Computed values

Calculations on Ge2 Sb2 Ti1 Zr1 (P4mm, No. 99) with DFT-r2SCAN yield a PDOS(EF) of zirconium 4d orbitals per eV per atom of Zr of 0.59, a PDOS(EF) of titanium 3d orbitals per eV per atom of Ti of 0.77, a PDOS(EF) of germanium 4s orbitals per eV per atom of Ge of 0.017, a PDOS(EF) of germanium 4p orbitals per eV per atom of Ge of 0.14, a PDOS(EF) of antimony 5s orbitals per eV per atom of Sb of 0.010 and a PDOS(EF) of antimony 5p orbitals per eV per atom of Sb of 0.22.

Calculations on zinc-blende MnSe (F-43m) with DFT-r2SCAN yield a TN of 94 K, a molecular-field ordering temperature of 249 K, a paramagnetic Curie–Weiss temperature of -708 K and a magnon band width of 38 meV. In the lab, it shows a Néel temperature of 110 K (zincblende) and a Curie-Weiss temperature of -444 K (β, zincblende).

Calculations on the potassium indium sulfide KIn3S5 (R32, No. 155) with r²SCAN+rVV10 yield a D_calc of 3.66 g cm⁻³, an energy relative to the most stable decomposition products of 48 meV per atom and an E_coh of 3.60 eV atom⁻¹.

With r²SCAN+rVV10, we obtain for P42/mnm RuO2(110) on Pm-3m PrHg(100), fit 4 a work per unit area to separate the interface into two free surfaces of 5.45 J/m2, a d_min (film–substrate) of 2.23 Å and a contact potential Vc of 2.54 eV.

With M06-SX, we obtain for Rb3AlF6 (I4/m) an electron band mass of 0.49 m0.

With r²SCAN+rVV10, we obtain for Cl3 Cs2 Cu1 F1 (Immm, No. 71) a valence-band separation Ev1 − Ev2 within the VBM spin channel of 0.24 eV.

With r²SCAN-L, we obtain for the Hf-Nb-Ru-Ir compound Hf3Nb3Ru4Ir2 (P4/mmm, No. 123) an electronic DOS in a window of about ±0.4 eV centered on the Fermi energy of 0.969 states/eV per atom.

Calculations on holes in Al4 Cd1 P4 Se1 (R3m, No. 160) with r²SCAN+SOC yield a peak relaxation-time-normalized power factor at room temperature with S at least 100 μV K⁻¹ in absolute value of 2.7 ×10¹⁰ W/(m K² s) and a peak relaxation-time-normalized power factor at 600 K with S at least 100 μV K⁻¹ in absolute value of 12 ×10¹⁰ W/(m K² s).

Calculations on C11H11I2N5O4 (C2/c, No. 15) with r²SCAN+rVV10 yield an energy above the ground-state hull of 270 meV per atom, an E_coh of 4.74 eV atom⁻¹, a D_calc of 2.38 g cm⁻³ and a ΔHf (incl. SOC) of -0.233 eV atom⁻¹.

Calculations on the Zr-Au-Al compound ZrAu2Al (P63/mmc, No. 194) with DFT-HSE06 yield an electronic DOS in a window of about ±0.2 eV centered on the Fermi energy of 0.352 states/eV per atom.

Calculations on the Sc-Ni-Sn compound Sc2Ni2Sn (Cmmm, No. 65) with DFT-r2SCAN yield a volume of 17.3 Å³ per atom. In experiments on Sc2Ni2Sn (P4/mbm), the volume is 17.00 Å³/atom (diffraction).

Calculations on a sheet of F2 O1 V1 (Imm2, No. 44) (2L) with rev-vdW-DF2 yield a cleavage energy of 0.24 J/m2.

With DFT-r2SCAN, we obtain for the (010) face of Ba-Cu-Sn compound BaCuSn2 (Cmcm, No. 63) (outermost layer Cu, subsurface 2 Sn) a WF of 4.59 eV.

With r²SCAN+rVV10 with HSE06 band edges, we obtain for N_S in GdFeO3-type BaZrS3 (4c site (0.5, 0.25, 0.56)) a photoluminescence linewidth at room temperature for recombination of a conduction-band electron with the defect in charge state 0 of 0.38 eV.

With r²SCAN with HSE06 band edges, we obtain for HfTa on amorphous HfSiO4 (remark: a learned potential made the glass; doubtful) a φBp of 4.894 eV.

With DFT-r2SCAN, we obtain for the Pd-Zn compound Pd3Zn (I4/mmm, No. 139) a lowest zone-center optical phonon frequency (negative if imaginary) of 124.3 cm-1.

With r²SCAN+rVV10 with HSE06 band edges, we obtain for Se_Te in In1 Si1 Te3 (P-31m, No. 162) (growth conditions most conducive to defect formation) a formation energy E_f of the defect with charge 0 for a Fermi level at the top of the valence band of 0.08 eV.

With DFT-r2SCAN, we obtain for the Ba-Sr-Ag-Zn compound Ba3Sr3Ag2Zn (Amm2, No. 38) (remark: elastically unstable) an elastic stiffness constant C44 of -1.3 GPa, an elastic stiffness constant C55 of 10.0 GPa and an elastic stiffness constant C66 of 11.8 GPa.

Calculations on Ga1 Na3 O8 P2 (P-1, No. 2) with DFT-r2SCAN yield a hole mass along an axis tilted 11° from [101] of 37 m0.

Calculations on the Mg-La-Ti compound Mg6LaTi (P4/mmm, No. 123) with TPSS (remark: not the ground state) yield an electronic DOS in a window of about ±0.2 eV centered on the Fermi energy of 0.556 states/eV per atom, a spin polarisation near the Fermi level of 3.09 % and a largest on-site spin moment of 1.053 Bohr magnetons.

With HSE06, as a correction to r²SCAN+rVV10, we obtain for the (111) surface of CsAgTeS3 (P213) (remark: from the mean of two faces 1.2 eV apart; about 0.7 eV more on a face of like energy) a HSE06 E_vac − E_VBM at the most stable surface of 5.74 eV and a surface EA (HSE06) of 2.61 eV.

Calculations on the Fe-Co-Pt-Ni compound Fe3CoPt2Ni2 (Pmmm, No. 47) with MACE-MPA-0 (machine-learned potential) yield a Hill shear modulus of 96.17 GPa, a VRH Young's modulus of 249.9 GPa, a polycrystalline Poisson's ratio ν (Hill average) of 0.299, a longitudinal wave velocity of the polycrystalline aggregate of 5.301 km/s, a vt (polycrystal) of 2.836 km/s and a θD^el of 403.8 K.

Calculations on electrons in O1 S3 Zn4 (P-43m, No. 215) with HSE06+SOC yield a Seebeck coefficient at room temperature and a carrier concentration of 1e+18 cm⁻³ of -300 μV/K, a Seebeck coefficient at room temperature and a carrier concentration of 1e+19 cm⁻³ of -126 μV/K and a Seebeck coefficient at room temperature and a carrier concentration of 1e+20 cm⁻³ of -34 μV/K.

With DFT-r2SCAN, we obtain for the Ti-Ag-Ga compound Ti2AgGa (P4/mmm, No. 123) a net magnetization of 0.00 μB/atom.

Calculations on Mg3IrPd2Ga3 (P-62m) with DFT-r2SCAN yield a K0 of 108 GPa.

With DFT-r2SCAN, we obtain for BaAgZnGe2 (I-4m2) an E_f of -0.40 eV atom⁻¹.

With DFT-r2SCAN, we obtain for SnSiGe2 (C2/m) a lowest zone-center optical phonon frequency (negative if imaginary) of 52.17 cm-1.

With DFT-HSE06, we obtain for a nearest-neighbor Si_Y–Si_Y pair in cubic Y2O3 (remark: the host may rearrange around Si_Y–Si_Y(+4)) a binding energy Eb (Fermi level at the host's own trapped hole's level, > 0 is attractive) of 0.23 eV.

Calculations on the Cu2SnTe3(010) [Imm2]/InN(11-20) [P63mc] interface with r²SCAN+rVV10 yield a d_min (film–substrate) of 1.90 Å and an interfacial dipole of -0.0644 eV.

Calculations on the silver nickel palladium oxide Ag2NiPdO4 (P2/m, No. 10) (absolute temperature 600 K) with r²SCAN+U yield a κL of 9.5 W/(m·K), a lattice thermal conductivity without isotope scattering of 9.6 W/(m·K), a κ_lat (grain size 100 nm) of 6.8 W/(m·K), a lattice heat diffusivity of 3.0 mm²/s, a CV of 3.12 MJ/(m³ K) and an anharmonic phonon linewidth as a percentage of phonon frequency (weighted by heat capacity) of 2.4.

With PET-MAD-S 1.6 (machine-learned potential), we obtain for ZrNb6Au (Amm2) a volume of 18.5 Å³ per atom.

Calculations on MnTi2NbO8 (Cmmm) with r²SCAN+U yield a volume of 10.8 Å³ per atom.